DFT results

According to HSE06, CNaP [No. 8] (at 0.5 GPa) has a V/N of 22.3 Å^3/atom.
According to r²SCAN, Ge3La2Ni2 [No. 63] has a V/N of 19.7 Å^3/atom.
According to MACE-MPA-0 (machine-learned potential), Ag2CdGeSe2Te2 [No. 42] has a V/N of 30.4 Å^3/atom.
At the r²SCAN level, CaO6Se2 [No. 14] shows a V/N of 16.8 Å^3/atom.
At the HSEsol level, K2O6TaZr [No. 225] (+1.5% biaxial strain in the (001) plane) shows a V/N of 13.6 Å^3/atom.
According to r2SCAN+rVV10, a random solid solution of Hf0.762Mo0.238S2 [No. 164] has a V/N of 21.5 Å^3/atom.
At the PET-OMAD-S (machine-learned potential) level, Al2In3PSb4 [No. 5] (+3% biaxial strain in the (001) plane) shows a V/N of 31.0 Å^3/atom.
At the r2SCAN+SOC level, La2O6SnSr [No. 148] (-3% uniaxial strain along [11-20]) shows a V/N of 15.5 Å^3/atom.
According to r²SCAN, B4MoRu3 [No. 187] has a V/N of 10.3 Å^3/atom.
According to r2SCAN+rVV10, BaCaCl6In2 [No. 146] has a V/N of 30.7 Å^3/atom.
At the HSE06 level, OPb2Se [No. 122] shows a V/N of 29.3 Å^3/atom.
At the r2SCAN+rVV10 level, Br2H3IS3Th3 [No. 8] shows a V/N of 23.9 Å^3/atom.
At the r2SCAN+rVV10 level, AgCl9Cs3Sn2 [No. 164] shows a V/N of 30.4 Å^3/atom.
According to r²SCAN, TiNi2Cu [I-4m2] has a V/N of 11.7 Å^3/atom.
At the r²SCAN level, CsCl-type AlRu shows a V/N of 13.3 Å^3/atom. In experiments on it, the volume is 13.39 Å³/atom (diffraction).
At the MS2 level, alpha-OSn shows a V/N of 17.8 Å^3/atom. When OSn (P4/nmm) is measured, the volume is 17.48 Å³/atom (diffraction).